First-principles data

At the r2SCAN+rVV10 level, Ag2O13S4 (#5) shows a total magnetic moment per atom of 0.00 μB per atom.
According to DFT-PBEsol, AlRu2Ta (#123) has an electrical resistivity at 300 K of 10.6 μΩ·cm.
According to DFT-r2SCAN, MnSe4SiTl2 (#121) has a ρ_calc of 6.26 g/cm^3, an E_hull (compound itself excluded from the hull) of 5 meV/atom and a cohesive energy per atom of 3.43 eV/atom.
At the DFT-r2SCAN level, FLuS (#62) shows a ΔEf of -3.22 eV/atom.
At the DFT-PBEsol level, C3Hf2Ta (#164) shows a lowest optical-branch frequency at the BZ center (negative for an imaginary mode) of 106.1 cm⁻¹, a phonon-limited basal-plane resistivity at 300 K of 18.29 μΩ·cm, a ρph(300 K) along c of 16.69 μΩ·cm, an e-ph coupling constant of 0.447 and an electronic MFP λe (T = 300 K) of 7.797 nm.
At the DFT-r2SCAN level, ordered KO3Br0.5Cl0.5 (#160) shows a harmonic mean of the directional hole effective masses of 2.153 mₑ and an energy of mixing ΔE_mix (reference states: KO3Br and KO3Cl, both in space group R3m) of 6.968 meV/atom.
At the r2SCAN+rVV10 level, Al2BaSiTe6 (#1) shows a total magnetic moment per atom of 0.00 μB per atom.
At the HSE06 with spin-orbit coupling level, Br3InPb (#63) shows an offset of the smallest direct gap above the band gap from the HSE06 hybrid functional with spin-orbit interaction of 0.00 eV.
According to DFT-r2SCAN, LaMn3O12Ti4 (#204) has a ρ_calc of 5.27 g/cm^3, an E_hull (compound itself excluded from the hull) of 30 meV/atom, a cohesive energy per atom of 6.31 eV/atom and an electronic DOS g(EF) of 0.24 per eV per atom.
According to DFT-PBE, Co3Nb (#221) (lattice parameters set to NbRu3 values) has a mean density of states in a window of roughly ±0.2 eV centred on EF of 1.023 states/eV per atom, an average Fermi velocity of 2.076 10⁵ m/s, a spin polarisation near the Fermi level of -90.92 % and a maximum site-projected spin moment of 0.845 μB.
According to DFT-PBEsol, ordered Sn0.5Ge0.5S0.5Se0.5 (#160) (remark: without LO-TO splitting) has a highest optical phonon frequency at Γ of 205 cm⁻¹.
At the strained cells' stresses (r2SCAN+rVV10) level, BeGa2Te4 (#82) shows a longitudinal elastic modulus (AMSET input) of 77 GPa.
At the r2SCAN+rVV10 level, Hg3Se4Tl2 (#15) shows a lowest optical phonon frequency at Γ of 19 cm⁻¹ and a highest zone-centre vibrational frequency including the LO shift of 238 cm⁻¹.
At the DFT-r2SCAN level, BS2Ta2 (#164) shows an average volume per atom of 17.1 A^3/atom.
According to DFT-r2SCAN, Os2AgGaAl2 (P4mm) has a total magnetic moment per atom of 0.00 μB per atom.
According to r2SCAN+rVV10, ordered In0.5Al0.5P (#115) has a ρ_calc of 3.71 g/cm^3, an E_hull (compound itself excluded from the hull) of 14 meV/atom and a cohesive energy per atom of 3.90 eV/atom.
At the DFT-HSE06 level, NbO5V (#129) shows a calculated bandgap energy of 3.08 eV.
At the DFT-r2SCAN level, ordered Hf0.25Zr0.75O2 (#115) (+1.6% (001) biaxial strain, out-of-plane dimension fixed) shows an effective mass of electrons of 0.88 mₑ.
At the DFT-r2SCAN level, La2LiO6Ru (#86) shows a max. atomic moment of 1.53 μB, a magnetization of 0.00 T and a FM stabilisation energy against the most favourable competing order of -26 meV per magnetic atom. Measurements on La2LiO6Ru (P21/c) find an ordered moment of 2.2 μB (for Ru, give or take 0.2, by neutron diffraction).
According to DFT-PBEsol, 2H-silver gallium oxide (remark: without LO-TO splitting) has a highest optical phonon frequency at Γ of 684 cm⁻¹. In the lab, AgGaO2 (3-layer polytype, R-3m) shows a highest zone-centre phonon of 674 cm⁻¹ (powder, Raman).
At the Boltzmann equation in r2SCAN+rVV10 level, zinc cyanamide (ZnCN2) (#43) (temperature: 300) shows a Tr(κL)/3 at 300 K from DFT (r2SCAN) and the Boltzmann transport equation of 11.05 W/mK.
According to DFT-PBE, ZB gallium arsenide (under biaxial strain of +4.5% in the (001) plane) has a strain-induced change in total energy of 27.78 meV/atom and an average in-plane stress (tensile positive) of 3.977 GPa.
According to r2SCAN+rVV10, AlCuMg2Se4 (#31) has an average volume per atom of 23.7 A^3/atom.
According to DFT-r2SCAN, Bi2ClLuO4 (#123) has an average volume per atom of 16.5 A^3/atom. Measurements on it find a volume of 16.18 Å³/atom (diffraction).
According to DFT-r2SCAN, In3Rh (#221) has a ΔEf of 0.00 eV/atom.
At the DFT-r2SCAN level, Be2O6SrW (#88) shows a total magnetic moment per atom of 0.00 μB per atom.
At the r2SCAN+U level, Bi4CoCuO8 (#81) shows a max. atomic moment of 2.56 μB, a magnetization of 0.00 T and a FM stabilisation energy against the most favourable competing order of -3 meV per magnetic atom.
According to r2SCAN+rVV10, Ca2Sb2Sr (#164) has a lowest optical phonon frequency at Γ of 76 cm⁻¹, a highest zone-centre vibrational frequency including the LO shift of 215 cm⁻¹ and a mean wavenumber of the polar vibrational modes of 119 cm⁻¹.
At the VASP (PBEsol) level, MoSe2 containing 10^20.7 Nb atoms/cm³, grown at 900 °C and anion richness 0.8 (0 = anion-poor, 1 = anion-rich) shows a log10 of the free hole concentration p in cm⁻³ of 20.70, a log₁₀ solid solubility (cm⁻³) of 21.02 and a chemical potential excess over saturation of -0.208 eV.
At the at 0 K, r2SCAN level, Cd5O20PbTi7 (#1) shows a largest component of the clamped Pockels tensor of 35.59 pm/V, a maximum clamped electro-optic figure of merit n³r of 463.6 pm/V and a clamped n³r/ε in the optimal direction (ε parallel to the applied field) of 7.76 pm/V.
At the PW91 level, AlAs2B (#115) (+0.5% uniaxial strain parallel to [100]) shows a calculated minimum direct band gap of 0.660 eV.
According to DFT-r2SCAN, KSmCu2As2 (P63/mmc) (remark: 4f levels left out) has a calculated bandgap energy of 0.00 eV.